According to r2SCAN meta-GGA, Ni3Pt2Ga8 in Cmmm has an interband ε2 (3 eV) of 12 and an interband ε2 (5 eV) of 7.4.

At the r2SCAN+rVV10 shifted to the HSE06 gap level, C16H8N2 in P-1 shows a theoretical onset above band gap of 0.08 eV, an onset of direct absorption at 10 per μm of 2.12 eV and an efficiency of an ideal solar cell 0.5 μm thick by direct absorption of 17.5 %.

At the DD-RSH-CAM level, lanthanum at the barium position in Ba2MgBiSb in Cmc21 (Wyckoff position 4a (0, 0.03, 0)) (remark: further charges may be stable) shows a transition level above valence band (+1/0) of 1.23 eV and a transition level below conduction band (+1/0) of 0.02 eV.

According to r2SCAN meta-GGA, Li5OsO6 in C2/m has an energy above hull of 0.0 meV/atom, a cohesive energy of 4.61 eV/atom, a density of 5.21 g/cm³ and a formation energy with spin-orbit coupling of -1.858 eV/atom.

According to r2SCAN meta-GGA, the (102) surface of MnCoGa2 in P4/mmm has a surface energy of 1.30 J/m2.

At the MS1 level, scheelite calcium tungsten oxide shows a volume of 13.4 Å³/atom. In the lab, it shows a volume of 13.03 Å³/atom (diffraction).

At the r2SCAN meta-GGA level, Cs2PoF6 in P-3m1 shows a field gradient Vzz (Cs) of -2.88 ×10²¹ V/m², a field gradient's asymmetry (Cs) of 0.00, a quadrupole coupling size (Cs) of 0.239 MHz, a highest NQR line (Cs) of 0.051 MHz, a field gradient Vzz (Po) of 6.99 ×10²¹ V/m² and a field gradient's asymmetry (Po) of 0.00.

According to r2SCAN+rVV10, cubic LaNi2 (100) grown on monoclinic Y2Si2O7 (110) has a shortest distance across of 2.43 Å and an interface dipole of -0.45 eV.

At the r2SCAN meta-GGA level, BaInSn in P3m1 shows a states at Fermi level with spin-orbit coupling of 0.42 per eV per atom.

According to DFT-LDA, Mg2SiGeAs4 in I-4 has a volume of 23.3 Å³/atom.

According to r2SCAN meta-GGA, an Er2Pt/SiGe (110) stack has an interface energy of -0.29 J/m².

At the r2SCAN+D3(BJ) level, As2S2Se in R3m (under biaxial strain of +0.5% in the (0001) plane) shows an energy relative to the unstrained cell of 0.456 meV/atom and a mean in-plane stress, positive in tension of 0.742 GPa.

According to r2SCAN with HSE06 band edges, an YZn3/Si (001) stack (remark: this method failed its lab check) has an electron barrier of 0.11 eV and a hole barrier of 1.01 eV.

According to r2SCAN meta-GGA, Mn2NiRhN in P4/mmm has a states at the Fermi level of 0.44 per eV per atom.

At the r2SCAN meta-GGA level, Na2HgPb in F-43m (remark: metallic, and in good metals electrons carry most of the heat) shows a bulk over shear modulus of 2.38, a longitudinal sound speed of 2.46 km/s, a transverse sound speed of 1.27 km/s, a mean sound speed of 1.43 km/s, a Debye temperature of 145 K and a minimum lattice thermal conductivity of 0.33 W/(m K).

According to HSE06+D3, gamma-CuI in F-43m has a net magnetic moment of 0.00 μB/atom.